SnFe₉ (C2/m) / r2SCAN / density 8.22 g/cm³ / energy above competing phases 25 meV/atom / cohesive energy 4.50 eV/atom / states at Fermi level 0.56 per eV per atom
RaS₂ (C2/c), As_S defect, 1 in 16 / HSE06 / substitution energy 1.8 eV
MnBaSi₂S₆ (C2/c) / r2SCAN / largest spin moment within a sphere 4.37 μB
C6H13CdNO9 (P21) / r²SCAN+rVV10 / volume 9 Å³/atom; vs lab value: volume = 9.04 Å³/atom (298 K, diffraction)
Hg₂P₂Se₆ (C2/c), As_Se defect, site 8f at 0.13 0.2 0.61 / HSE06 (remark: further charges may be stable) / transition level above valence band (+3/+1) 0.37 eV / transition level below conduction band (+3/+1) 1.53 eV / transition level above valence band (+1/-1) 0.67 eV / transition level below conduction band (+1/-1) 1.23 eV
Au₅AgCu₄ (P4/mmm) / r2SCAN / bulk modulus 150 GPa
C₂H₂Cl₄ (P2₁2₁2₁) / r²SCAN+rVV10 / formation energy -0.3 eV/atom
Cu₂CeBa₂S₅ (C2/m) / r2SCAN / bulk over shear modulus 1.77 / longitudinal sound speed 4.39 km/s / transverse sound speed 2.49 km/s / mean sound speed 2.77 km/s / Debye temperature 287 K / minimum lattice thermal conductivity 0.63 W/(m K)
orthorhombic IrGe (001)/orthorhombic Ge₂ON₂ (110) stack / r²SCAN+rVV10 / shortest distance across 1.80 Å / interface dipole -0.51 eV
Cr₂BaS₃ (Cmcm) / r2SCAN (remark: without LO-TO splitting) / highest zone-center phonon frequency 400 cm-1
SnSc₆Ge₂Te₃ (C2/m) / r2SCAN / unscreened plasma energy of free electrons 2.02 eV / least unscreened plasma energy over polarisations 1.91 eV / lowest plasmon 16.04 eV / sunlight absorbed by an opaque piece 56 % / daylight through a 10 nm film 34 % / width of hyperbolic range 0.00 eV
Ga₂ZnAgTi₂ (P6̄m2), at 12 GPa / OFR2 / volume 14 Å³/atom